Laboratory data

[experimental] C7H6ClFN2S (P-1, Z = 2, 100 K, diffraction): unit-cell volume = 422.6 Å³
[experimental] Hg3TeO6 (Ia-3, Z = 16, diffraction): unit-cell volume = 2396 Å³
[experimental] KLiH2WO5 (Pbca, Z = 8, 293 K, diffraction): unit-cell volume = 1067 Å³
[experimental] RbBr (rock-salt, Fm-3m, 8 atoms per cell): unit-cell volume = 322.1 Å³
[experimental] Na2Mn3Cl8 (R-3m, hexagonal axes, 39 atoms per cell, diffraction): unit-cell volume = 943.3 Å³
[experimental] C6H7O2N3 (P212121, 72 atoms per cell, 293 K, diffraction): unit-cell volume = 669.9 Å³
[experimental] NaNbCl6 (P21/c, Z = 4, diffraction): unit-cell volume = 833.2 Å³
[experimental] GdB6 (CaB6 type, Pm-3m, 7 atoms per cell): unit-cell volume = 69.65 Å³
[experimental] Co2B (I4/mcm, 12 atoms per cell, Guinier powder XRD): unit-cell volume = 106.1 Å³
[experimental] Eu3S4 (Th3P4 type, I-43d, 28 atoms per cell): unit-cell volume = 621.1 Å³
[experimental] H7C6NO2 (R-3, hexagonal axes, Z = 18, 293 K, diffraction): unit-cell volume = 2910 Å³
[experimental] GdRhIn5 (tetragonal, P4/mmm, 7 atoms per cell, single crystal, 20 K, synchrotron x-ray diffraction): unit-cell volume = 156.7 Å³
[experimental] K2SnO3 (Pnma, 24 atoms per cell, diffraction): unit-cell volume = 423.8 Å³
[experimental] NdCu2Sn2 (CaBe2Ge2 type, P4/nmm, 10 atoms per cell): unit-cell volume = 201.6 Å³
[experimental] LaNb2CuClO7 (P4/mmm, Z = 1, powder, neutron diffraction): unit-cell volume = 177 Å³
[experimental] CaHfF6 (ordered ReO3 type, cubic, Fm-3m, 32 atoms per cell, 298 K): unit-cell volume = 605.9 Å³
[experimental] GdCuSn (P63mc, Z = 2, polycrystal, 295 K, powder X-ray diffraction): unit-cell volume = 131.2 Å³
[experimental] Na5H7Se4O18 (P-1, Z = 1, diffraction): unit-cell volume = 406 Å³
[experimental] NiTi2 (Fd-3m, Z = 32): unit-cell volume = 1434 Å³
[experimental] CoF2 (P42/mnm, 6 atoms per cell, diffraction): unit-cell volume = 70.09 Å³
[experimental] Cs2PdI6 (Fm-3m, Z = 4, single crystal, single-crystal X-ray diffraction): unit-cell volume = 1455 Å³
[experimental] CeCo2Ni (PuNi3 type, R-3m, hexagonal axes, Z = 9, X-ray diffraction): unit-cell volume = 525.2 Å³
[experimental] LaB6 (cubic hexaboride, Pm-3m, 7 atoms per cell, 300 K, powder XRD): unit-cell volume = 71.84 Å³
[experimental] Cu2CdGeSe4 (tetragonal stannite, I-42m, Z = 2, diffraction): unit-cell volume = 365.2 Å³